Compound & Symmetry & System & Functional & Remark & Result & expt. \\
\hline
antifluorite Li2O & - & under 9 GPa pressure & GW (G0W0@LDA) & - & theoretical lowest direct bandgap 9.048 eV & - \\
LiAgCdO2 & C2/m & - & DFT-HSE06 & - & theoretical smallest direct band-gap energy E_g,dir 2.13 eV & - \\
NaN3 & R-3m & at 6 GPa & DFT-PBEsol & - & lowest optical phonon frequency at Γ (imaginary shown as negative) 147.4 cm-1 & - \\
Ba2OS & P3m1 & (11-20) surface, 9.2 Å film & HSE06@PBE & - & theoretical electronic band gap 3.08 eV & - \\
rutile TiO2 & P42/mnm & +1.5% uniaxial strain along [001] & WC & - & theoretical electronic band gap 1.76 eV & unstrained TiO2 (rutile, P42/mnm): band gap 3.0 eV \\
SrUV2O6 & Pmn21 & - & DFT-r2SCAN & - & V/N 11.7 Å3/atom & - \\
Cu3Tl2Al8Pb2 & I4/mmm & - & DFT-r2SCAN & - & magnetization M 0.00 μB per atom & - \\
BaTiO3 & I4/m & - & DFT-PBE & doubtful & orientationally averaged effective hole mass (harmonic average) 2.526 m0 & - \\
half-Heusler TiPdGe & - & under 10 GPa pressure & DFT-PBEsol & - & lowest optical phonon frequency at Γ (imaginary shown as negative) 232.2 cm-1; average κ_L at 300 K 37.35 W m-1 K-1; average κ_L at 300 K (isotopically pure) 39.71 W m-1 K-1 & - \\
zinc-blende ZnSe & F-43m & -1.6% uniaxial strain along [001] & DFT-PBEsol & - & V/N 22.2 Å3/atom & unstrained ZnSe (F-43m): volume 22.55 Å³/atom (diffraction) \\
wurtzite ZnS & - & under biaxial strain of +3% in the (0001) plane & WC & - & electron effective mass m* 0.16 m0 & unstrained ZnS (P63mc): electron mass 0.28 m_e (experimental value quoted from Madelung's 1992 compilation) \\
RuIrAgCu & P3m1 & - & PET-MAD-S 1.6 (machine-learned potential) & - & formation energy per atom 0.17 eV atom⁻¹ & - \\